{"formula": "PbO2 (rutile type, P42/mnm, Z = 2)", "source": "measured", "unit cell volume [Å³]": 82}
{"formula": "Bi2Te3 (R-3m, hexagonal axes, 15 atoms per cell, diffraction)", "source": "measured", "unit cell volume [Å³]": 508}
{"formula": "Zn2P2O7 (C2/c, 132 atoms per cell, 350 K, diffraction)", "source": "measured", "unit cell volume [Å³]": 1460}
{"formula": "LiBr (Fm-3m, Z = 4, 298 K)", "source": "measured", "unit cell volume [Å³]": 166}
{"formula": "CuMnSb (C1_b half-Heusler, F-43m, Z = 4, 298 K)", "source": "measured", "unit cell volume [Å³]": 226}
{"formula": "EuAuP (Ni2In type, P63/mmc, 6 atoms per cell, powder, X-ray diffraction)", "source": "measured", "unit cell volume [Å³]": 133}
{"formula": "BaCu2SiS4 (P3221, Z = 3)", "source": "measured", "unit cell volume [Å³]": 502}
{"formula": "Tl2S5 (P212121, Z = 4, diffraction)", "source": "measured", "unit cell volume [Å³]": 727}
{"formula": "K4Nb2S11 (Pca21, 68 atoms per cell, 293 K, diffraction)", "source": "measured", "unit cell volume [Å³]": 1760}
{"formula": "CuAlSe2 (chalcopyrite, I-42d, 16 atoms per cell, 298 K)", "source": "measured", "unit cell volume [Å³]": 344}
{"formula": "YFe4P12 (filled skutterudite, Im-3, 34 atoms per cell)", "source": "measured", "unit cell volume [Å³]": 473}
{"formula": "BI3 (hexagonal, P63/m, Z = 2, powder, Debye-Scherrer X-ray diffraction)", "source": "measured", "unit cell volume [Å³]": 317}
{"formula": "CdCr2Se4 (spinel, Fd-3m, Z = 8, 298 K)", "source": "measured", "unit cell volume [Å³]": 1240}
{"formula": "PrTl (CsCl type, Pm-3m, 2 atoms per cell)", "source": "measured", "unit cell volume [Å³]": 58}
{"formula": "BaH2O2 (Pnma, Z = 20, 200 K, diffraction)", "source": "measured", "unit cell volume [Å³]": 1280}
{"formula": "CdHo (CsCl type, Pm-3m, Z = 1, 298 K)", "source": "measured", "unit cell volume [Å³]": 51}
{"formula": "CaPd3P (Aea2, 40 atoms per cell, 150 K, powder X-ray diffraction)", "source": "measured", "unit cell volume [Å³]": 701}
{"formula": "FeBiO3 (R3c, hexagonal axes, 30 atoms per cell, 298 K, diffraction)", "source": "measured", "unit cell volume [Å³]": 374}
{"formula": "NdRu4P12 (Im-3, 34 atoms per cell, X-ray diffraction)", "source": "measured", "unit cell volume [Å³]": 519}
{"formula": "HgYb (CsCl type, Pm-3m, Z = 1, 298 K)", "source": "measured", "unit cell volume [Å³]": 52}
{"formula": "RbV3Cd3O11 (P21/c, 72 atoms per cell, diffraction)", "source": "measured", "unit cell volume [Å³]": 1020}
{"formula": "C6H7BrN (P-1, 30 atoms per cell, 298 K, diffraction)", "source": "measured", "unit cell volume [Å³]": 332}
{"formula": "Lu6Fe23 (Th6Mn23 type, Fm-3m, 116 atoms per cell)", "source": "measured", "unit cell volume [Å³]": 1710}
{"formula": "Zr3Pb (A15, Pm-3n, Z = 2)", "source": "measured", "unit cell volume [Å³]": 181}